First-principles data

1. FeCo3 (space group P4/mmm): DFT-r2SCAN energy above the ground-state hull 1 meV per atom, cohesive energy (E_coh) 4.82 eV atom⁻¹, density of states at the Fermi energy 0.62 per eV per atom, γ_band 5.84 mJ/(mol K²), density 8.64 g cm⁻³
2. MgPdO3 (space group R3c, rhombohedral): DFT-r2SCAN 50 K vibrational entropy 2.0 J/(mol K), 100 K vibrational entropy 11.5 J/(mol K), 200 K vibrational entropy 42.0 J/(mol K), 298 K vibrational entropy 73.0 J/(mol K), 600 K vibrational entropy 146.0 J/(mol K), 1000 K vibrational entropy 206.0 J/(mol K)
3. IrTe2 (space group P-3m1): DFT-r2SCAN superconducting pairing gap 0.81 meV, relative spread of the superconducting gap 30 %, London penetration depth λL 57 nm, ξ 81 nm, electronic specific heat coefficient γ including electron-phonon enhancement 8.2 mJ/(K² mol of formula units), N_↑(EF) + N_↓(EF) 0.61 per eV per atom [measured: IrTe2 (C2/m): Sommerfeld coefficient = 1.8 mJ/(mol K²) (at low temperatures, from the heat capacity, on a polycrystal)]
4. MgAg2SiS4 (space group P-42m, tetragonal): DFT-PBEsol wavenumber of the lowest-lying optical phonon at the Brillouin zone centre (negative if imaginary) 27.79 cm⁻¹, linear CTE α_avg (300 K) 3.749 ppm/°C, Grüneisen coefficient at a temperature of 300 K 0.437, molar heat capacity at constant pressure and 300 K 176.80 J/(mol K), 298.15 K entropy 258.00 J/(mol K)
5. Gd6Mg23C (space group Fm-3m, cubic): DFT-r2SCAN energy above the ground-state hull 0.0 meV per atom, cohesive energy (E_coh) 2.48 eV atom⁻¹, density of states at the Fermi energy 0.49 per eV per atom, γ_band 35.1 mJ/(mol K²), density 3.47 g cm⁻³
6. L12 TiIr3 (space group Pm-3m, cubic): DFT-r2SCAN linear CTE α_avg (300 K) 6.743 ppm/°C, Grüneisen coefficient at a temperature of 300 K 2.331, molar heat capacity at constant pressure and 300 K 97.56 J/(mol K), 298.15 K entropy 132.48 J/(mol K)
7. LiVO2(TeO3) (space group P2_12_12_1, orthorhombic): DFT-r2SCAN heat capacity Cv at 50 K 24.8 J/(mol K), heat capacity Cv at 100 K 64.0 J/(mol K), heat capacity Cv at 200 K 118.4 J/(mol K), heat capacity Cv at 298 K 148.0 J/(mol K), heat capacity Cv at 600 K 182.4 J/(mol K), heat capacity Cv at 1000 K 192.8 J/(mol K)
8. La10NiSb5 (space group Pmc21): r²SCAN+rVV10 energy above the ground-state hull 19 meV per atom, cohesive energy (E_coh) 4.85 eV atom⁻¹, density of states at the Fermi energy 0.88 per eV per atom, γ_band 33.3 mJ/(mol K²), density 6.75 g cm⁻³, formation energy per atom including spin-orbit coupling -1.029 eV atom⁻¹
9. Co2Al3 (space group R-3m), (10-11) surface, 4.7 Å film: PBEsol+DMFT γel 72.65 mJ/(mol K²)
10. ordered LaGa0.5Al0.5 (space group Amm2, orthorhombic): DFT-r2SCAN energy above the ground-state hull 21 meV per atom, cohesive energy (E_coh) 4.13 eV atom⁻¹, density of states at the Fermi energy 0.70 per eV per atom, γ_band 3.32 mJ/(mol K²), density 5.39 g cm⁻³
11. Ta5Nb4Fe (space group P4/mmm): DFT-r2SCAN energy above the ground-state hull 38 meV per atom, cohesive energy (E_coh) 7.00 eV atom⁻¹, density of states at the Fermi energy 1.15 per eV per atom, γ_band 27.1 mJ/(mol K²), density 12.76 g cm⁻³, formation energy per atom including spin-orbit coupling 0.010 eV atom⁻¹
12. MgPt2Cu (space group Cmmm, orthorhombic): DFT-r2SCAN energy above the ground-state hull 33 meV per atom, cohesive energy (E_coh) 4.79 eV atom⁻¹, density of states at the Fermi energy 0.34 per eV per atom, γ_band 3.24 mJ/(mol K²), density 13.85 g cm⁻³, formation energy per atom including spin-orbit coupling -0.513 eV atom⁻¹